DFT results

B4P3As [I-42m] | PBEsol | energy of formation: -0.33 eV/atom
tetragonal LaIr2Si2N [I4/mmm, no. 139] | r2SCAN | bulk modulus: 202 GPa
monoclinic BaPt2GeBi [P21/m, no. 11] | r2SCAN | mean Bader basin volume (Ba): 24.5 Å³ | mean Bader basin volume (Pt): 25.4 Å³ | mean Bader basin volume (Ge): 16.4 Å³ | mean Bader basin volume (Bi): 25.8 Å³
orthorhombic Y2Cu2Si3 [Cmcm, no. 63] | r2SCAN | states at the Fermi level: 0.21 per eV per atom
Ca2Zn2Al [Immm] | PBEsol | bulk modulus: 48 GPa
monoclinic BiCrO3 (bismuth chromite) [P21/c, no. 14] | r2SCAN+U shifted to the HSE06 gap | refractive index at 589 nm (at 36° from c): 2.51 | refractive index at 589 nm (along b): 2.55 | refractive index at 589 nm (at 50° from a): 2.59
crystalline OsW on amorphous Al2O3 with 4.5 O/nm² between them | r2SCAN (remark: a learned potential made the glass) | work function of the parted electrode: 5.193 eV | unrelaxed work of separation: 1.748 J/m²
trigonal SrNbSbO6 [P-31c, no. 163] | r2SCAN shifted to the HSE06 gap | refractive index at 589 nm (across c): 2.01 | refractive index at 589 nm (along c): 1.88
Na2PuBr5 [Cmcm] | r2SCAN+rVV10 | site moments (Pu): 4.78 μB
triclinic C10H9N3 [P-1, no. 2] | r2SCAN+rVV10 | nearest neighbours (C–H): 1.08 Å | nearest neighbours (C–N): 1.16 Å | nearest neighbours (C–C): 1.37 Å
BaAs2O6 [P63/mcm] | r2SCAN | vibrational free energy (50 K): 77 meV/atom | vibrational free energy (100 K): 75 meV/atom | vibrational free energy (200 K): 67 meV/atom | vibrational free energy (298 K): 52 meV/atom | vibrational free energy (600 K): -26 meV/atom | vibrational free energy (1000 K): -184 meV/atom
cubic Li3N (trilithium nitride) [Pm-3m, no. 221] | rev-vdW-DF2 | volume: 14.7 Å³/atom; vs experiment: Li3N (P6/mmm): volume = 11.36 Å³/atom (diffraction)
ScTi2B6 [P6/mmm], on the lattice of ScV2B6 | PBEsol | elastic constant C33: 543.0 GPa | elastic constant C44: 308.5 GPa | Poisson's ratio (Hill average): 0.137 | longitudinal speed of sound in a polycrystal: 12.34 km/s | transverse speed of sound in a polycrystal: 8.005 km/s | elastic Debye temperature: 1293 K
(100)-oriented orthorhombic NbW2 surface [Cmmm, no. 65], 8.0 Å slab | PET-OMAD-S (machine-learned potential) | surface energy: 3.70 J/m2
double perovskite Ba2CdWO6 [Fm-3m, no. 225] | r2SCAN | bulk modulus: 135 GPa
hexagonal ScPd5 [P-62m, no. 189] | r2SCAN | reflectance (450 nm): 53 % | reflectance (550 nm): 60 % | reflectance (633 nm): 62 % | reflectance (650 nm): 62 %
(01-12)-oriented trigonal Hf3MoAl2 surface [P-3m1, no. 164] | r2SCAN | surface energy: 2.10 J/m2
ScMnNi4 [F-43m] | PBEsol | volume: 12.4 Å³/atom
monoclinic Ba4PtSeBr2 [P2/m, no. 10] | r2SCAN+rVV10 | electrons per atom (filled shells, Br 4p): 5.8 | band centre from the Fermi level (filled shells, Br 4p): -5.91 eV
rhombohedral AuSbO2 [R-3m, no. 166] | HSE06 | computed smallest direct gap: 2.474 eV | hole mass (harmonic mean over directions): 1.249 m_e
orthorhombic YAgGa [Imm2, no. 44] | r2SCAN | plasma frequency: 3.46 eV | rms Fermi velocity: 5.08 ×10⁵ m/s | resistivity times mean free path: 22.2 ×10⁻¹⁶ Ω m² | lowest plasma frequency: 3.04 eV | highest plasma frequency: 3.66 eV | resistivity times mean free path along best axis: 17.1 ×10⁻¹⁶ Ω m²
Fr2NaInAs2 [Ibam] | r2SCAN+rVV10 | band centre from the valence band top (filled shells, As 4p): -1.26 eV
tetragonal Ca10Sn6F [I-42m, no. 121] | r2SCAN | interband ε2 (3 eV): 10 | interband ε2 (5 eV): 5.8
tetragonal In2GaAs3 [I-4m2, no. 119], electron carriers | r2SCAN with spin–orbit coupling (remark: The undoped crystal's own electrons and holes change the coefficient by 10 μV/K or more up to 10¹⁸ per cm³ at 600 K and up to 10¹⁸ at 900 K, and the second set's often at heavier doping and lower temperature too. Those values hang on the gap, and on giving electrons and holes the same relaxation time. r2SCAN usually makes a gap too narrow. HSE06 gives these bands a gap of 0.49 eV) | Seebeck coefficient at 600 K (doping 1e+18 per cm³): -140 μV/K | Seebeck coefficient at 600 K (doping 1e+19 per cm³): -66 μV/K
tetragonal Ir3GaAl2 [P4/mmm, no. 123] | r2SCAN | shear modulus: 101 GPa | Young's modulus: 268 GPa | Poisson ratio: 0.32 | density: 14.3 g/cm³ | hydrostatic bulk modulus: 251 GPa | universal anisotropy index: 0.23
rhombohedral SrCdAsI [R-3m, no. 166], two-dimensional structure, 2 ML | rVV10 | surface electron affinity: 5.06 eV
triclinic Sr3Hf3Sb2P4 [P-1, no. 2] | r2SCAN | lowest optical phonon at the zone centre (negative if imaginary): 71.90 cm⁻¹
rhombohedral Na3Tl3CoF8 [R-3m, no. 166] | r2SCAN+U | energy of formation: -2.37 eV/atom
trigonal CaGeIrO6 [P-31c, no. 163], 300 K | r2SCAN | lattice thermal conductivity: 9.5 W/(m K) | isotopically pure lattice thermal conductivity: 9.7 W/(m K) | lattice thermal conductivity in 100 nm grains: 6.1 W/(m K) | lattice thermal diffusivity: 3.9 mm²/s | isochoric heat capacity: 2.47 MJ/(m³ K) | heat capacity weighted anharmonic linewidth percent of frequency: 1.2
Cu2AuSn4 [R-3m] | r2SCAN | states at the Fermi level per eV per atom of its element (Cu 3d): 0.10 | states at the Fermi level per eV per atom of its element (Au 5d): 0.092 | states at the Fermi level per eV per atom of its element (Sn 5s): 0.096 | states at the Fermi level per eV per atom of its element (Sn 5p): 0.36
monoclinic K2PdF4 (potassium tetrafluoropalladate(II)) [C2/m, no. 12] | r2SCAN | energy above hull: 0.0 meV/atom | cohesive energy: 3.72 eV/atom | density: 3.61 g/cm³
trigonal Ti2WC3 [P-3m1, no. 164] | r2SCAN | energy of formation: -0.67 eV/atom